According to r²SCAN, cesium lutetium tin oxide (CsLuSn2O6) in P63/mcm, no. 193 has a calculated band gap of 3.24 eV.
At the GGA-PBEsol level, cubic CdTe (under biaxial strain of +0.5% in the (001) plane) shows a calculated band gap of 0.59 eV. In the lab, unstrained CdTe (sphalerite, F-43m) shows a band gap of 1.5 eV (at Γ).
According to r²SCAN, W2V2GeC3 in P-6m2, no. 187 (without spin polarization) has a calculated band gap of 0.00 eV.
According to PBEsol+SOC, the Lu-Al compound LuAl2 in Fd-3m, no. 227 (with the lattice vectors of LaAl2) has a calculated band gap of 0.00 eV. In experiments on unstrained LuAl2 (Fd-3m), the band gap is 0 eV (a metal, no gap).
At the LAK level, the Cd-Sn compound Cd5Sn in R32, no. 155 (under biaxial strain of +2% in the (0001) plane) shows a calculated band gap of 0.00 eV.
According to r²SCANh, lithium zinc gallium oxide (LiZn2GaO4) in Pc, no. 7 has a calculated band gap of 3.42 eV.
According to r²SCAN+rVV10, BiGd4O4Br in C2/m, no. 12 has a calculated band gap of 0.00 eV.
At the DD-r²SCANH with spin-orbit coupling level, potassium lithium telluride (KLiTe) in P4/nmm, no. 129 shows a calculated band gap of 4.06 eV.
According to r²SCAN, lithium selenide (Li2Se) in Pnma, no. 62 has a calculated band gap of 3.92 eV.
According to r²SCAN+rVV10, YAlCl6 in P312 has a calculated band gap of 4.84 eV.
According to DD-RSH-CAM with spin-orbit coupling, Ba2PBr in R-3m, no. 166 has a calculated band gap of 2.36 eV.
According to r²SCAN, the Gd-Sc-Pd compound GdScPd in P-62m, no. 189 has a calculated band gap of 0.00 eV.
At the GGA-PBE level, the (11-20) surface of InScNP in R3m (7.5 Å film) shows a calculated band gap of 1.31 eV.
According to an optimally tuned hybrid with spin-orbit coupling, ZnLi2SiO4 in Pmn21, no. 31 has a calculated band gap of 7.61 eV.
At the r²SCANh level, HfGeO4 in I41/a, no. 88 shows a calculated band gap of 6.03 eV.
At the GGA-PBEsol level, BeZn2S2Se in P3m1 shows a calculated band gap of 1.93 eV.
At the HSE03 level, Ga2NP in Pmc21, no. 26 shows a calculated band gap of 0.88 eV.
According to HSE, bismuth cadmium oxide (Bi2CdO6) in P-31m, no. 162 has a calculated band gap of 1.36 eV.
At the LDA level, InAlN2 in R3m (+1% biaxial strain in the (0001) plane) shows a calculated band gap of 0.90 eV. Experiment gives Al0.5In0.5N (alloy, wurtzite, P63mc) an optical gap of 2.56 eV (film, sputtered on sapphire, degenerate n-type 10^20-10^21 cm-3, Burstein-Moss shifted).
According to r²SCAN+rVV10, Tl3VSe2S2 in Fmm2 has a calculated band gap of 1.53 eV.
At the TASK level, VSrSbO6 in P312, no. 149 shows a calculated band gap of 2.38 eV.
According to DD-r²SCANH with spin-orbit coupling, MoMgTeO6 in P21212, no. 18 has a calculated band gap of 5.01 eV.
According to GGA-PBE, cubic double perovskite ReCrSr2O6 (under biaxial strain of +0.5% in the (001) plane) (remark: doubtful) has a calculated band gap of 0.00 eV. Experiment gives ReCrSr2O6 (Fm-3m) a band gap of 0.21 eV (film, optical absorption and electrical transport).
At the r²SCAN+rVV10 level, sodium beryllium antimonide (NaBeSb) in P63/mmc, no. 194 shows a calculated band gap of 1.19 eV.
According to GGA-PBEsol, ordered Hf0.5Ti0.5O2 in I-4m2, no. 119 has a calculated band gap of 2.26 eV. Experiment gives Hf0.5Ti0.5O2 (orthorhombic, Pbcn) an optical gap of 3.42 eV (film, as deposited, indirect allowed transition, XPS Hf:Ti 0.48:0.52, optical absorption).
At the HSE level, rubidium platinum sulfide (Rb2Pt3S4) in Fmmm, no. 69 (with the lattice vectors of Rb2Ni3S4) shows a calculated band gap of 1.63 eV.
According to r²SCAN+rVV10, La4Th2Sn2C in I4/mmm has a calculated band gap of 0.00 eV.
At the HSE06@PBE level, rubidium oxide (RbO) in Immm, no. 71 shows a calculated band gap of 3.58 eV.
According to HSE, ordered Rb0.75Na0.25MgH3 in Im-3m, no. 229 has a calculated band gap of 3.42 eV.
At the GGA-PBEsol level, titanium niobium oxide (TiNbO4) in Pca21, no. 29 (-3.6% biaxial strain parallel to (100), zero out-of-plane strain) shows a calculated band gap of 0.00 eV.
At the HSE level, rhombohedral BaTiO3 in R3m shows a calculated band gap of 3.69 eV. As measured, BaTiO3 (perovskite, P4mm) has a band gap of 3.22 eV.
According to SCAN, TiZrPbCaO6 in Pm, no. 6 (under biaxial strain of +3% in the (010) plane) has a calculated band gap of 3.32 eV.